crystal  symmetry  case  method  remark  result  experimental value
CdY2Ag  No. 123  (001) in-plane biaxial strain of -1.2%  r²SCAN  -  electronic density of states near the Fermi level (within about 0.2 eV) 0.751 states/eV per atom; average Fermi velocity 3.762 10⁵ m/s; elastic strain energy 1.210 meV atom⁻¹; direction-averaged in-plane stress σ_ip (positive for tension) -0.637 GPa  -
BaZnSi  No. 194  -  HSE06  -  volume per atom 27.2 A^3/atom  volume 26.90 Å³/atom (diffraction)
MnPtSi  No. 62  -  r²SCAN  -  modulus of the Mn atomic spin moment with SO coupling 3.69 μB; total spin moment (SOC included) 3.53 μB per formula unit  -
CdSb2  I4122  -  MS-B86bl  -  theoretical electronic band gap 0.00 eV  -
InGa2AsSb2  No. 156  (0001) in-plane biaxial strain of -2.4%  r²SCAN  -  perpendicular strain ε_⊥ along the (0001) normal 1.233 %  -
SrCa3O4  No. 221  La replacing Ca (La(Ca)), in the growth environment that most promotes this defect  r2SCAN with HSE06 band edges  further charges may be stable  formation energy with the Fermi level at midgap -1.23 eV  -
YPtZn4  No. 63  -  r²SCAN  -  σ_abs/V for a small spherical nanoparticle in water at λ = 400–700 nm 22 μm²/μm³; σ_abs/V for a small spherical nanoparticle in water at λ = 700–1350 nm 2.9 μm²/μm³  -
Ag2O3  No. 43  +1.5% [001] uniaxial strain  r²SCAN  -  softest optical mode frequency at q = 0 (negative if unstable) 108.2 cm-1  -
BaMgZnS3  Cmcm  -  r²SCAN  -  c_V(298 K) 0.429 J/(g K)  -
CaMg3Zn4  No. 51  -  r²SCAN  -  V_zz(Ca) 1.05 ×10²¹ V/m²; quadrupole asymmetry parameter for calcium 0.60; magnitude of e²qQ/h at the Ca site 1.04 MHz; highest-frequency Ca NQR line 0.215 MHz  -
amorphous Zr0.62Cu0.38  -  -  r²SCAN  a learned potential made the glass; this method failed its lab check  κ_total(600 K) 9.85 W/(m K)  -
LaAgCu  -  thin film exposing the (110) face, roughly 8 angstroms thick, using the ordered phase's crystallographic axes  r²SCAN  -  electronic density of states near the Fermi level (within about 0.2 eV) 0.709 states/eV per atom  -
Mn2SnSiO6  P21/c  -  r2SCAN+U+rVV10  -  maximum local magnetic moment 4.16 μB; saturation magnetisation μ_0M_s 0.00 T; energy of the lowest non-ferromagnetic order relative to the ferromagnetic state -30 meV per magnetic atom  -
V3PtC2  No. 194  -  r²SCAN  -  total magnetic moment per atom 0.00 μB/atom  -
TcSbO2F8(010) surface  No. 14  terminated by a half-occupied layer of O2F2 over Tc, 2 F, F, 2 F, SbOF2, SbOF2, 2 F, F, 2 F, Tc, O2F2 and Tc, from the bulk band edges  r2SCAN+rVV10  -  E_vac − E_VBM 9.58 eV  -
Hf2ZrN4  No. 63  T/K = 300  r²SCAN  -  third-order anharmonic force in classically sampled thermal configurations as a percent of the harmonic force 12; 100 × τ_4ph⁻¹/τ_total⁻¹ for heat-carrying modes 10; Wigner coherence term as a percentage of total κ_L 4  -